Computed values

Calculations on AgAlSe2(103)/CuInSe2(103), coincidence cell 2 with r2SCAN+rVV10 with dielectric-dependent hybrid r2SCAN band edges (remark: not checked against measurements) yield a valence band discontinuity ΔEv (positive if higher in AgAlSe2) of -0.90 eV and a conduction band discontinuity ΔEc (positive if higher in AgAlSe2) of 1.10 eV. Calculations on calcium orthovanadate (C2/m, No. 12) with GAM yield a calculated maximum gap around the Fermi energy of 3.445 eV and a calculated electronic gap between occupied and empty levels of 3.445 eV. In experiments on Ca3V2O8 (R3c), the optical gap is 3.55 eV (powder, UV-vis diffuse reflectance onset). With DFT (r2SCAN), we obtain for Zn2Ga5Al2 (Ima2, No. 46) a real permittivity ε′ at 633 nm of -39 and an imaginary part of the relative permittivity at 633 nm of 35. Calculations on CaSc4In5 (P4/mmm, No. 123) with DFT (r2SCAN) yield a formation energy per atom of -0.52 eV atom⁻¹. With DFT (r2SCAN), we obtain for SrPt4Ga6 (P-6m2) a bulk modulus of 132 GPa. With r2SCAN shifted to the HSE06 gap, we obtain for LiNdTiO4 (P4/nmm, No. 129) a refractive index at 589 nm (E ⊥ c) of 2.09 and an index of refraction for c-polarized light (589 nm) of 2.12. With r2SCAN + spin-orbit coupling, we obtain for BaPbO3 (Imma) (remark: The undoped crystal's own electrons and holes change the coefficient by 10 μV/K or more up to 10¹⁸ per cm³ at 300 K, up to 10²⁰ at 600 K and up to 10²⁰ at 900 K, and the second set's often at heavier doping and lower temperature too. Those values, of which some even have their sign reversed, hang on the gap, and on giving electrons and holes the same relaxation time. r2SCAN usually makes a gap too narrow. HSE06 gives these bands a gap of 0.49 eV) a 300 K thermoelectric power (TEP) without doping of -44 μV K⁻¹, a 600 K thermoelectric power (TEP) without doping of -47 μV K⁻¹ and a 900 K thermoelectric power (TEP) without doping of -64 μV K⁻¹. With DFT (r2SCAN), we obtain for Ti3GeO (Cmcm) a λep of 0.45, a share of the total EPC constant due to the three lowest-frequency phonon branches of 17 %, a critical temperature for superconductivity of 0.99 K, a Tc^aniso of 1.2 K, a McMillan Tc of 1.2 K and a superconducting transition temperature from the Allen–Dynes formula of 1.2 K. With hybrid DFT (HSE06), we obtain for SnSiTe3 (P-31m, No. 162) (biaxial ε∥ = -1.5%, (0001) plane) a calculated VBM–CBM gap of 0.00 eV. With DFT (r2SCAN), we obtain for Ba3Gd2IrO9 (P-3m1, No. 164) an electron mass m* in the basal (ab) plane of 0.90 m₀ and an electron effective mass along [001] of 1.3 m₀. Calculations on LiTbSe2 (R-3m, No. 166) with r2SCAN shifted to the HSE06 gap yield a refractive index at 589 nm (E ⊥ c) of 2.68 and an index of refraction for c-polarized light (589 nm) of 2.53. With GW (G₀W₀@r2SCAN), we obtain for Be4Te3Se (P-4m2) a calculated VBM–CBM gap of 3.24 eV.